First-principles data

* W₂MoO₂Br₁₁ in P1: r2SCAN+rVV10 density ρ 4.81 g/cm3, energy relative to competing phases 22 meV/atom, atomisation energy per atom 3.72 eV/atom
* Ni3Si in Pm-3m: PBEsol mean atomic volume 10 A^3/atom
* Pb₂Ta₂O₇ in Cmc2₁: HSE06 calculated smallest direct gap 4.39 eV, calculated E_g^SOC 4.02 eV, density ρ 9.42 g/cm3, energy relative to competing phases 40 meV/atom
* Ti6Be16Si7 in P-6: a learned potential, which relaxed it where DFT didn't average atomic volume at the MLIP-relaxed geometry 11.17 A^3/atom, formation energy (MLIP relaxation, no DFT) -0.245 eV/atom, MLIP E_hull (MLIP-relaxed structure) 89 meV/atom
* ordered Hf₀.₂₅Ti₀.₇₅N in Cmmm: GFN1-xTB (tight binding) mean atomic volume 9 A^3/atom
* BaAu₂O₄ in I4₁/a: HSE06 calculated band gap 3.1 eV
* GeSb₂S₄, two-dimensional (2D) nanosheet: LDA (remark: doubtful) VBM depth below vacuum 6.1 eV
* MgNiP in Pnma: r²SCAN calculated band gap 0.0 eV
* EuAuGe in P6̄m2: r²SCAN density ρ 10.13 g/cm3, energy relative to competing phases 16 meV/atom, atomisation energy per atom 3.96 eV/atom, DOS at the Fermi level 0.63 per eV per atom
* Li₂MnF₄ in Pmn2₁: PBE mean atomic volume 14 A^3/atom
* GaRhI₆ in Fdd2: r2SCAN+D4 density ρ 5.63 g/cm3, energy relative to competing phases 39 meV/atom
* MgV(OH)₆ in R3: r2SCAN+U+rVV10 density ρ 2.79 g/cm3, energy relative to competing phases 38 meV/atom
* TiTaNb₂ in Fm3̄m: PET-MAD-S 1.6 (machine-learned potential) Voigt–Reuss–Hill shear modulus 19.51 GPa, Young's modulus E in the Hill approximation 55.63 GPa, elastic stiffness coefficient c11 145.4 GPa, elastic stiffness coefficient c12 115.0 GPa, elastic stiffness coefficient c44 23.03 GPa, Poisson's ratio (Hill) 0.426
* LiYS₂ in R3̄m: r2SCAN+rVV10 density ρ 3.30 g/cm3, energy relative to competing phases -54 meV/atom, atomisation energy per atom 5.16 eV/atom
* VRe3 in Fm-3m, no spin: r²SCAN modulus of rigidity (G) 155 GPa, modulus of elasticity in tension 405 GPa
* ZrMn₄As₂ in P4₂/mnm, double counting: fixed, kelvin: 600: PBEsol+DMFT at 600 K with a fixed double counting, paramagnetic DMFT-calculated electronic gap of the paramagnet 0.0 eV, maximum single-axis long-lived local moment of the paramagnetic phase from DMFT 2.2 Bohr magnetons, largest DMFT instantaneous local moment m_inst along the spin quantisation axis 2.86 Bohr magnetons
* LiPdGa in F4̄3m: r2SCAN, from the optical spectrum ħω_p (Drude) 6.69 eV
* NaZnSb in P4/nmm: r²SCAN enthalpy of formation -0.4 eV/atom
* Mo₂N in P4₂/mnm: r2SCAN+SOC DOS within ~0.2 eV of E_F 0.656 states/eV per atom
* FeOCl-type TiNBr, two-dimensional (2D) nanosheet, 1 layer: vdW-DF-C09 cleavage energy 0.4 J/m2
* hcp Y: MEAM (force field) lowest zone-centre optic mode frequency (negative when imaginary) 97.84 cm⁻¹
* Mg₃Sb₂ in P3̄m1: PBEsol lowest zone-centre optic mode frequency (negative when imaginary) 75.15 cm⁻¹, orientation-averaged phonon thermal conductivity at 300 K 1.701 W/m·K, lattice thermal conductivity perpendicular to the c axis at 300 K 1.669 W/m·K, lattice thermal conductivity in the c direction at 300 K 1.765 W/m·K, κ_l,avg (300 K, no isotope scattering) 1.709 W/m·K [experiment: thermal conductivity 1.4 W/(m K) (300 K), thermal conductivity 1.55 W/(m K) (single crystal, in the basal plane, steady state below 300 K), thermal conductivity 1.4 W/(m K) (300 K, lattice part, p-type, approximate)]
* Nb6ZnTe in Pm-3: r²SCAN mean atomic volume 18 A^3/atom
* Cs₂LiAgCl₆ in I4/mmm: HSE06 calculated smallest direct gap 1.52 eV